Calculated properties

## FeCo7 (P-6m2), Al substituting for Co (site 3 of 4), 14.3% Al
PBEsol results
density of states within about 0.4 eV of the Fermi level: 1.185 states/eV per atom
spin polarisation near the Fermi level: -30.22 %
net spin moment of the cell: 10.68 μB
largest spin moment on one atom: 2.314 μB

## TlFeS$_{2}$ (No. 12)
r2SCAN results
volume: 25 Å³ per atom
observed: volume = 23.69 Å³/atom (diffraction)

## YInGa$_{2}$Cl$_{6}$ (No. 146)
r2SCAN+rVV10 results
energy above hull: 132 meV/atom
cohesive energy: 3.64 eV/atom
density: 3.24 g/cm³

## K$_{2}$Zr(BO$_{3}$)$_{2}$ (No. 166), B-site vacancy
r2SCAN with HSE06 band edges results
emission width at 300 K (electron capture at charge -2): 0.80 eV

## CaGe (No. 63), (001)-plane biaxial strain: -3%
PBEsol results
lowest optical phonon at the zone centre (negative if imaginary): 104.7 cm⁻¹

## Zr$_{3}$Si (No. 86)
r2SCAN+rVV10 results
net magnetic moment: 0.0 μB per atom

## MgLaFe (No. 12), at 2 GPa
BEEF-vdW results
volume: 23 Å³ per atom

## BaCu2Se2 (Pnma), Ba on Cu's site, site 4c at 0.06 0.25 0.89
r2SCAN with HSE06 band edges results
remark: further charges may be stable
transition level above valence band (+1/0): 1.68 eV
transition level below conduction band (+1/0): 0.01 eV